First-principles data

| crystal | space group | system | method | remark | result | expt. |
|---|---|---|---|---|---|---|
| Cd(H2PO4)2·2H2O | P21/c | - | r²SCAN+rVV10 | - | mean on site force constant (Cd) 148 N/m; mean on site force constant (H) 220 N/m; mean on site force constant (P) 1047 N/m; mean on site force constant (O) 435 N/m | - |
| LiAgPa2O6 | R3 | - | DFT-r2SCAN | - | energy above hull 59 meV/atom; cohesive energy 6.46 eV/atom; density 7.97 g/cm³; formation energy with spin-orbit coupling -3.056 eV/atom | - |
| C14 Laves phase HoRe2 | - | - | DFT-r2SCAN | - | colour CIELAB (L*) 82; colour CIELAB (a*) 1; colour CIELAB (b*) 5; colour CIELAB (C*) 5 | - |
| C16H10CdN4O4S2 | P-1 | - | r²SCAN+rVV10 | - | formation energy -0.3 eV per atom | - |
| Zr0.75Sc2.25Fe2Si3 | Cmcm | substitutionally disordered alloy | DFT-r2SCAN | - | formation energy -0.7 eV per atom | - |
| Sr2Pd5Ag12 | R-3m | - | DFT-r2SCAN | - | permittivity at 633 nm (ε1) -7.4; permittivity at 633 nm (ε2) 11 | - |
| RbCr2RhO8 | C2/m | - | DFT-r2SCAN | - | energy above hull 0.0 meV/atom; cohesive energy 4.74 eV/atom; density 3.75 g/cm³ | - |
| Eu2ZnCu3Ga4 | Cm | - | DFT-HSE06 | - | theoretical band gap 0.0 eV | - |
| MgHg2CdTe4 | I-42m | (110)-oriented surface, top layer Hg2Te2, then MgCdTe2, from the bulk band edges | r²SCAN+rVV10 | - | surface ionization energy 5.5 eV | - |
| D03-ordered Fe3Al | - | +2% biaxial strain in the (001) plane, other dimensions held | HSE12s | doubtful: the cells may be in different spin or electronic states, so their differences needn't come from the stated change; without LO-TO splitting | highest zone-center phonon frequency 308 cm⁻¹ | - |
| rock-salt EuS | - | - | vdW-DF2 | - | volume 27 Å³ per atom | volume = 26.58 Å³/atom (diffraction) |
| BaRhIrCu | R3m | - | DFT-r2SCAN | - | permittivity at 633 nm (ε1) 5.8; permittivity at 633 nm (ε2) 16 | - |
| Mg4Mn4Sn2SiGe | Imm2 | - | DFT-r2SCAN | - | net magnetic moment 1.2 μB per atom | - |
| RbTbS2 | R-3m | mobile electrons | DFT-HSE06 | - | Seebeck coefficient at 600 K (doping 1e+18 per cm³) -618 μV/K; Seebeck coefficient at 600 K (doping 1e+19 per cm³) -420 μV/K; Seebeck coefficient at 600 K (doping 1e+20 per cm³) -229 μV/K; Seebeck coefficient at 600 K (doping 1e+21 per cm³) -79 μV/K | - |
| Sc3ZrCu2 | P4/mmm | -2.4% biaxial strain in the (001) plane | DFT-r2SCAN | - | lowest optical phonon at the zone centre (negative if imaginary) 93.34 cm⁻¹ | - |
| Mn3In2Sb3O14 | C2/m | - | r²SCAN+U | - | Curie Weiss temperature -6.9 K | - |